DFT results

BaMn(SO<sub>4</sub>)<sub>2</sub> (space group C2/m) was studied in HSE06, where its theoretical band-gap energy equals 5.91 eV.
Within r2SCAN+D3(BJ), ZrS<sub>2</sub> (space group Cmc2<sub>1</sub>) is found to have a unit cell dimension a of 3.676 Å, a b of 6.361 Å, a lattice parameter c of 11.81 Å, a ρ of 3.736 g/cm^3, a nearest-neighbor distance averaged over all atoms of 2.562 Å and an average distance between S and its 3 nearest neighbours of 2.563 Å. In the lab, ZrS2 (hexagonal, P-3m1) shows a density of 3.87 g/cm³.
Within HISS, UNiPt<sub>4</sub> (space group F-43m) is found to have a N(E) within ~0.4 eV of E<sub>F</sub> of 0.818 states/eV per atom.
Within HSE06+SOC, valence-band holes in ordered CuIn<sub>0.5</sub>Al<sub>0.5</sub>Se<sub>2</sub> (space group I-4) is found to have a thermoelectric power (TEP) at 600 K with doping of 1e+18 per cubic centimetre of 660 μV K⁻¹, a thermoelectric power (TEP) at 600 K with doping of 1e+19 per cubic centimetre of 462 μV K⁻¹, a thermoelectric power (TEP) at 600 K with doping of 1e+20 per cubic centimetre of 273 μV K⁻¹ and a thermoelectric power (TEP) at 600 K with doping of 1e+21 per cubic centimetre of 123 μV K⁻¹.
CsInCl4 (space group I41/a) was studied in r2SCAN+SOC, where its spin splitting ΔE<sub>VB</sub> equals 0.00 meV, its linear-in-k valence-band spin-splitting parameter equals 0.00 eV Å, its conduction band spin-splitting energy equals 0.00 meV and its spin-splitting parameter α of the conduction band equals 0.00 eV Å.
Within r2SCAN+U, ordered TiTa<sub>0.5</sub>Nb<sub>0.5</sub>O<sub>4</sub> (space group P1) is found to have a lowest zone-center optical phonon frequency of 127 cm⁻¹.
Within r2SCAN, ordered BaMgGe<sub>0.5</sub>Si<sub>0.5</sub> (space group P-6m2) is found to have a density of states effective mass for electrons of 0.84 m₀, a conduction band effective density of states N<sub>c</sub> at 300 K of 1.9e+19 cm⁻³, an energy separation between the two lowest conduction bands of 0.05 eV, a hole effective mass m<sub>p</sub>* of 0.30 m₀, a m<sub>h</sub>* (DOS) of 0.49 m₀ and a hole effective density of states (Nv) at 300 K of 8.7e+18 cm⁻³.
BiPtTe (space group P213) was studied in PBEsol+SOC, where its maximum phonon energy equals 19 meV.
a W(100) (Im-3m)/WB(001) (I4<sub>1</sub>/amd) junction was studied in r2SCAN+rVV10, where its work of separation (WoS) equals 6.44 J m-2, its shortest interatomic distance across the interface equals 2.36 Å and its contact potential difference Φ(W) − Φ(WB) equals -0.424 eV.
Within r2SCAN, Ca2Cu (space group C2/m) is found to have a formation energy per atom of -0.06 eV per atom.
Within r2SCAN+rVV10, the 2D heterostructure PbO/In2Se3-tet is found to have a binding energy per unit area of 10.5 meV/Å^2, an interlayer separation of 3.68 Å and an interface dipole potential step of -0.148 eV.
ordered Cs<sub>1.5</sub>K<sub>0.5</sub>S (space group P-4m2) was studied in HSE06, where its theoretical band-gap energy equals 2.78 eV.
Within HSEsol, a (11-20)-oriented ordered CaCuAs<sub>0.5</sub>Sb<sub>0.5</sub> surface (space group P-6m2) (thickness t = 4.3 Å) (remark: doubtful: this k-mesh is coarse for a metal) is found to have a surface IP of 4.37 eV.
C<sub>10</sub>H<sub>8</sub>CdCl<sub>4</sub>N<sub>2</sub> (space group P2<sub>1</sub>/c) was studied in r2SCAN+rVV10, where its E above hull equals 296 meV per atom, its cohesive energy of the solid equals 4.69 eV per atom and its ρ equals 2.20 g/cm^3.
Within HSE06, Rb<sub>2</sub>Na<sub>4</sub>Co<sub>2</sub>O<sub>5</sub> (space group P4<sub>2</sub>/mnm) is found to have a high-frequency dielectric constant of 3.10, a refractive index of 1.76, a n<sub>max</sub> − n<sub>min</sub> of 0.016, a sub-bandgap reflectance of 0.076 and an α<sub>e</sub> of 20.7 Å³ per formula unit.
RbYS<sub>4</sub> (space group P4/nbm) was studied in r2SCAN, where its rms vibrational amplitude of rubidium along a single axis at T = 0 K equals 0.054 Å, its rms vibrational amplitude of yttrium along a single axis at T = 0 K equals 0.040 Å and its rms vibrational amplitude of sulfur along a single axis at T = 0 K equals 0.053 Å.
Within r2SCAN, a dilute Zn impurity in Cu3Au-type NiPt<sub>3</sub> (remark: it replaces Ni; with a chemical potential of -0.31 eV for the replaced atom) is found to have a solution energy E<sub>sol</sub> (elemental solute reference) of -1.44 eV.
CuRuF6 (space group P-1) (at 300 K) was studied in r2SCAN, where its Λ<sub>median</sub> of heat-carrying phonons equals 19 nm, its median group speed of heat-conducting phonon modes equals 2.7 km s⁻¹ and its median τ of heat-carrying phonons equals 6.5 ps.
CaWO<sub>4</sub> (space group P2/c) (+0.8% (100) biaxial strain) was studied in r2SCAN, where its unit cell dimension a equals 5.129 Å, its b equals 5.760 Å, its lattice parameter c equals 5.230 Å, its ρ equals 6.203 g/cm^3, its nearest-neighbor distance averaged over all atoms equals 1.908 Å and its shortest O nearest-neighbour distance equals 1.779 Å. In the lab, unstrained CaWO4 (I41/a) shows a density of 6.06 g/cm³ (phosphor).
Wadsley–Roth Nb<sub>9</sub>O<sub>21</sub>(PO<sub>4</sub>) (space group I-4) was studied in r2SCAN+SOC, where its spin splitting ΔE<sub>VB</sub> equals 3 meV and its conduction band spin-splitting energy equals 0.00 meV.
Within r2SCAN+rVV10, C10H8Br2CdCl2N2 (space group P21/c) is found to have a B<sub>0</sub> of 16 GPa.
Within r2SCAN, YPd<sub>2</sub>Cu<sub>3</sub> (space group P6/mmm) is found to have a reflectivity at 450 nm of 53 %, a reflectivity at 550 nm of 55 %, a reflectivity at 633 nm of 59 % and a reflectivity at 650 nm of 60 %.
Within r2SCAN, K<sub>3</sub>Tl<sub>3</sub>MnO<sub>8</sub> (space group R-3m) is found to have a θ<sub>CW</sub> of -10 K.
Within r2SCAN, CsCr5S8 (space group C2/m) is found to have a Cs 5p orbital occupancy per atom of 6.0, a normalized first moment of the occupied Cs 5p projected density of states about the VBM of -8.21 eV, a Cr 3d orbital occupancy per atom of 4.7, a normalized first moment of the occupied Cr 3d projected density of states about the VBM of -2.22 eV, a S 3p orbital occupancy per atom of 4.7 and a normalized first moment of the occupied S 3p projected density of states about the VBM of -2.97 eV.
Ni<sub>2</sub>AlO<sub>2</sub>(BO<sub>3</sub>) (space group Pbam) was studied in r2SCAN+U and HSE06, where its static k value equals 8.4.
C<sub>11</sub>H<sub>17</sub>N<sub>5</sub>S<sub>2</sub> (space group P-1) was studied in r2SCAN+SOC, where its spin splitting ΔE<sub>VB</sub> equals 0.00 meV, its linear-in-k valence-band spin-splitting parameter equals 0.00 eV Å, its conduction band spin-splitting energy equals 0.00 meV and its spin-splitting parameter α of the conduction band equals 0.00 eV Å.
Within r2SCAN, La2Ru2In (space group C2/c) is found to have a lanthanum 5d density of states at the Fermi energy per eV per lanthanum atom of 0.28, a lanthanum 4f density of states at the Fermi energy per eV per lanthanum atom of 0.035, a ruthenium 4d density of states at the Fermi energy per eV per ruthenium atom of 0.43, an indium 5s density of states at the Fermi energy per eV per indium atom of 0.039 and an indium 5p density of states at the Fermi energy per eV per indium atom of 0.28.
Within r2SCAN+rVV10, C<sub>9</sub>H<sub>6</sub>FNO<sub>2</sub> (space group P2<sub>1</sub>/c) is found to have an E above hull of 229 meV per atom, a cohesive energy of the solid of 5.35 eV per atom and a ρ of 1.65 g/cm^3.
Cd<sub>2</sub>ZnSe<sub>3</sub> (space group Imm2) was studied in r2SCAN+rVV10, where its lattice thermal conductivity along the a axis at 300 K from the Boltzmann transport equation with r2SCAN equals 5.55 W/m·K, its lattice thermal conductivity along the b axis at 300 K (BTE, r2SCAN) equals 4.81 W/m·K, its c-axis lattice thermal conductivity at 300 K from the Boltzmann transport equation with r2SCAN equals 5.06 W/m·K, its phonon mean free path at 50% cumulative lattice thermal conductivity at 300 K (BTE, r2SCAN) equals 128.8 nm, its κ<sub>L</sub> (avg., isotopically pure, 300 K, r2SCAN-BTE) equals 5.22 W/m·K and its Γ<sub>4ph</sub>/Γ<sub>total</sub> of heat-carrying phonons at 300 K (r2SCAN, BTE) equals 23.8 %. Experimentally, Cd2ZnSe3 (alloy, P63mc) has a thermal conductivity of 2.449 W/(m K) (295 K, photopyroelectric diffusivity and effusivity).
Rb<sub>3</sub>Ru<sub>2</sub>Cl<sub>9</sub> (space group P6<sub>3</sub>/mmc) was studied in r2SCAN+rVV10, where its m<sub>e</sub>* in the ab plane equals 4.8 m₀ and its effective electron mass in the c direction equals 38 m₀.
A freestanding sheet of Hf<sub>2</sub>TaSe<sub>6</sub> (space group C2/m) (1-layer slab) was studied in r2SCAN+D3(BJ), where its nearest-neighbor distance averaged over all atoms equals 2.627 Å, its thickness between the outermost atoms equals 3.196 Å, its unit cell dimension a equals 3.659 Å and its b equals 19.06 Å.
Within r2SCAN+rVV10, FeNbS<sub>3</sub> (space group P2<sub>1</sub>/m) is found to have an energy per unit area required to peel a layer from the bulk of 21.0 meV/Å^2.